{"compound": "Ti2TaSi6", "space_group": "C222, no. 21", "system": "(001) face, 6.5 Å thick film", "method": "HSE06", "work function Φ [eV]": 3.95}
{"compound": "ZrRuPo", "space_group": "F-43m, no. 216", "system": "(331) face", "method": "r2SCAN", "remark": "may be polar", "surface energy per unit area [J m-2]": 1.40}
{"compound": "TiSnO4", "space_group": "I-4m2", "system": "at 300 K", "method": "r2SCAN", "intragrain lattice thermal conductivity along a for a grain size of 100 nm [W m-1 K-1]": 8.4, "b-axis lattice thermal conductivity of a single 100 nm grain [W m-1 K-1]": 8.4, "single-grain lattice thermal conductivity κl (c axis, 100 nm grain) [W m-1 K-1]": 3.3}
{"compound": "PdPtAl2", "space_group": "Fm-3m, no. 225", "method": "r2SCAN", "plasma energy [eV]": 8.14, "Fermi velocity vF (rms) [×10⁵ m/s]": 11.0, "figure of merit ρ0λ [×10⁻¹⁶ Ω m²]": 8.34}
{"compound": "BaLaAuTe2S", "space_group": "Cmcm, no. 63", "method": "r2SCAN + SOC", "remark": "The undoped crystal's own electrons and holes change the coefficient by 10 μV/K or more up to 10¹⁸ per cm³ at 900 K, and the second set's often at heavier doping and lower temperature too. Those values hang on the gap, and on giving electrons and holes the same relaxation time. r2SCAN usually makes a gap too narrow", "σaa/τ at zero doping and T = 600 K [×10¹⁸ per Ω m s]": 0.00028, "σaa/τ at zero doping and T = 900 K [×10¹⁸ per Ω m s]": 0.015, "undoped electrical conductivity over relaxation time along the b axis at 600 K [×10¹⁸ per Ω m s]": 0.00015, "undoped electrical conductivity over relaxation time along the b axis at 900 K [×10¹⁸ per Ω m s]": 0.0084, "relaxation-time-normalized electrical conductivity of the undoped crystal parallel to the c axis at 600 K [×10¹⁸ per Ω m s]": 9.4e-05, "relaxation-time-normalized electrical conductivity of the undoped crystal parallel to the c axis at 900 K [×10¹⁸ per Ω m s]": 0.0054}
{"compound": "SrMg6Zn3", "space_group": "P21/m, no. 11", "method": "r2SCAN", "bulk modulus B [GPa]": 41}
{"compound": "Li5TaO5", "space_group": "C2/c, no. 15", "method": "r2SCAN", "mean Bader charge on lithium atoms [e]": 0.89, "mean Bader charge on tantalum atoms [e]": 2.85, "mean Bader charge on oxygen atoms [e]": -1.46}
{"compound": "Ag2TiAl", "space_group": "P4mm, no. 99", "method": "r2SCAN", "computed E_gap [eV]": 0.00}
{"compound": "Mg6Bi3Sb", "space_group": "Cmc21", "method": "r2SCAN+rVV10", "E_form [eV per atom]": -0.30}
{"compound": "Na2TlAgF6", "space_group": "R3, no. 146", "method": "r2SCAN", "E above hull [meV atom⁻¹]": 24, "cohesive energy Ec [eV per atom]": 3.47, "volumetric mass density [g/cm^3]": 5.25, "formation energy E_f calculated with spin–orbit coupling (SOC) [eV per atom]": -2.219}
{"compound": "barium rhenium hydride", "space_group": "P63/mmc, no. 194", "system": "electron carriers", "method": "r2SCAN + SOC", "Seebeck coefficient α for a doping density of 1e+18/cm³ at 600 K [μV K⁻¹]": -644, "Seebeck coefficient α for a doping density of 1e+19/cm³ at 600 K [μV K⁻¹]": -446, "Seebeck coefficient α for a doping density of 1e+20/cm³ at 600 K [μV K⁻¹]": -255, "Seebeck coefficient α for a doping density of 1e+21/cm³ at 600 K [μV K⁻¹]": -111}
{"compound": "CaCo4Zn8", "space_group": "I4/mmm, no. 139", "method": "r2SCAN", "Co–Co nearest-neighbor distance [Å]": 2.44, "shortest Co–Zn distance [Å]": 2.49, "shortest Ca–Zn distance [Å]": 2.92}
{"compound": "holmium(III) nitride", "space_group": "Fm-3m, no. 225", "method": "r2SCAN", "upper limit of the phonon spectrum [cm-1]": 583, "highest zone-centre LO frequency [cm-1]": 534, "mean vibrational frequency [cm-1]": 278, "Debye temperature ΘD based on the mean phonon frequency ⟨ω⟩ [K]": 533, "width of the largest phonon bandgap [cm-1]": 0, "vibrational energy at 0 K [meV atom⁻¹]": 51.6}
{"compound": "Pnma Pt2Ge3(100) on I4/mmm Pt2Si(101)", "method": "r2SCAN+rVV10", "ideal work of separation [J m-2]": 2.52, "smallest cross-interface atomic separation [Å]": 2.43, "contact potential across the interface [eV]": -0.412}
{"compound": "Sr5B4TeO14", "space_group": "P4/mnc", "method": "r2SCAN", "electronic dielectric constant": 3.09, "phonon contribution to the static permittivity": 11.1, "refr. index": 1.76, "refractive index anisotropy (Δn)": 0.030, "reflectance in the transparent region below the gap": 0.075, "electronic polarizability [Å³ per formula unit]": 29.6}
{"compound": "ordered CdS0.75Se0.25", "space_group": "R3m, no. 160", "method": "r2SCAN-L", "computed largest eigenvalue gap in the neighborhood of the Fermi level [eV]": 0.963, "computed occupied-unoccupied gap [eV]": 0.963}
{"compound": "ordered Rb0.75K0.25I", "space_group": "Cmmm, no. 65", "system": "ε_biax = -1% in the (001) plane", "method": "r2SCANh", "computed E_gap [eV]": 5.01}
{"compound": "Sc2AsSb", "space_group": "R-3m", "method": "TM", "mean atomic volume [Å^3/atom]": 22.3}
{"compound": "La2Pt2Ag3", "space_group": "C2/m, no. 12", "method": "r2SCAN", "plasma energy [eV]": 3.67, "Fermi velocity vF (rms) [×10⁵ m/s]": 5.15, "figure of merit ρ0λ [×10⁻¹⁶ Ω m²]": 19.9, "lowest plasma frequency ωp [eV]": 2.93, "maximum plasma frequency [eV]": 4.17, "ρ × λ (best axis) [×10⁻¹⁶ Ω m²]": 15.6}
{"compound": "CeY3Rh4P4", "space_group": "C2, no. 5", "method": "r2SCAN", "computed E_gap [eV]": 0.00}
{"compound": "GdSc3O6", "space_group": "Pnma, no. 62", "method": "r2SCAN", "volumetric mass density [g/cm^3]": 5.25, "energy relative to competing phases [meV atom⁻¹]": 53, "cohesive energy Ec [eV per atom]": 7.09}
{"compound": "LiTlRhF6", "space_group": "Cmm2, no. 35", "method": "r2SCAN", "shortest Li–F distance [Å]": 1.86, "shortest Rh–F distance [Å]": 1.95, "shortest Tl–F distance [Å]": 2.19}
{"compound": "GaCrF6", "space_group": "R-3, no. 148", "method": "r2SCAN+U", "rms atomic displacement of gallium per Cartesian direction at 298 K [Å]": 0.070, "rms atomic displacement of chromium per Cartesian direction at 298 K [Å]": 0.068, "rms atomic displacement of fluorine per Cartesian direction at 298 K [Å]": 0.097}
{"compound": "cerium oxytelluride", "space_group": "I4/mmm, no. 139", "method": "r2SCAN", "computed E_gap [eV]": 0.28, "lab value": "optical gap 2.1 eV (roughly, at an unstated temperature, from a diffuse-reflectance Tauc plot, on a powder)"}
{"compound": "InCrSnF6", "space_group": "P3m1", "method": "r2SCAN+U+rVV10", "magnetization [T]": 0.25}
{"compound": "TiGa2F8", "space_group": "C2/m, no. 12", "system": "Ge_{Ga} defect, site fraction 1/6", "method": "PBEsol", "computed largest eigenvalue gap in the neighborhood of the Fermi level [eV]": 2.247, "computed occupied-unoccupied gap [eV]": 0.000}
{"compound": "NiAl(110)–single-layer ZrSe2 interface", "method": "r2SCAN+rVV10", "unrelaxed separation energy per unit area [J m-2]": 0.689, "equilibrium interlayer distance deq [Å]": 2.46, "contact work function [eV]": 4.889, "vacuum level (VL) shift due to the added sheet [eV]": 0.053}
{"compound": "RuSi4P4", "space_group": "P1", "system": "Se on P's site, site 1a at 0.34 0.23 0.76", "method": "r2SCAN with HSE06 band edges", "ZPL position for hole capture by a center of charge -1 [eV]": 1.68, "relaxation energy for hole capture in charge state -1 [eV]": 0.55, "average phonon energy ⟨ħω⟩ for hole trapping at a defect of charge -1 [meV]": 29, "lower-bound estimate of the Huang–Rhys parameter S for hole trapping in charge state -1": 18.7, "classical barrier ΔEb for non-radiative hole capture in the -1 charge state [eV]": 0.58, "photoluminescence peak energy for radiative recombination of a valence-band hole with the defect in charge state -1 [eV]": 1.13}
{"compound": "gallium orthovanadate", "space_group": "I41md, no. 109", "method": "r2SCAN+U", "computed Eg (direct) [eV]": 1.07}
{"compound": "coloradoite (mercury(II) telluride)", "system": "holes in the valence band", "method": "HSE06 + SOC", "(PF/τ)_max (600 K, abs(S) ≥ 100 μV/K) [×10¹⁰ W/(m K² s)]": 11, "(PF/τ)_max (900 K, abs(S) ≥ 100 μV/K) [×10¹⁰ W/(m K² s)]": 24}
{"compound": "Ti3InC2 MAX phase", "method": "r2SCAN, Reuss's bound at 300 K", "BR (300 K, r2SCAN) [GPa]": 153.2}
{"compound": "Fe7Ni", "space_group": "Im-3m, no. 229", "method": "r2SCAN", "ωp,mid/ωp,max (principal values)": 1, "integrated solar absorptance A_sol of an optically flat surface [%]": 37, "visible light transmittance of a film 10 nm thick [%]": 24, "plasmonic quality factor −ε1/ε2 at 633 nm": 0.19, "R at 633 nm [%]": 57, "difference in %R between polarizations (λ = 633 nm) [points]": 0}